DFT results

| Formula | Symmetry | Case | Functional | Static relative permittivity | expt. |
|---|---|---|---|---|---|
| Mg4SSe2Te | P-4m2, tetragonal | +1.6% uniaxial strain along [110], other dimensions held | GGA-PBEsol | 8 | - |
| Tl2P2S6 | Immm, orthorhombic | - | r²SCAN | 20 | - |
| zinc-blende beryllium oxide | - | - | r²SCAN | 7 | BeO (P63mc): static permittivity = 7.35 (293 K, dielectric measurement at 2 MHz) |
| Rb2AuBr | P4/mmm, tetragonal | - | GGA-PBEsol | 8 | - |
| YScTaNbO8 | P2, monoclinic | - | GGA-PBEsol | 28 | - |
| strontium pyrotantalate (Sr2Ta2O7) | C2/m, monoclinic | - | r²SCAN | 10 | - |
| As2S5 | Fdd2 | - | r2SCAN and r2SCAN+rVV10 | 8 | - |
| AgHf2(PO4)3 | R-3c, rhombohedral | - | r²SCAN | 12 | - |
| C16H12MnN2O4 | P-1, triclinic | - | r2SCAN+rVV10 and HSE06 | 4 | - |
| Hg2Ta2O7 | Fd-3m, cubic | - | r2SCANh | 108 | - |
| Ag3TaS4 | P-43m, cubic | - | r2SCAN and r2SCAN+rVV10 | 5 | - |
| Pb2PtO4 | Pbam, orthorhombic | - | r2SCANh | 12 | - |
| NaHBrI | Pm | - | r²SCAN | 7 | - |
| Rb2HgZnF6 | Fm-3m, cubic | - | GGA-PBEsol | 12 | - |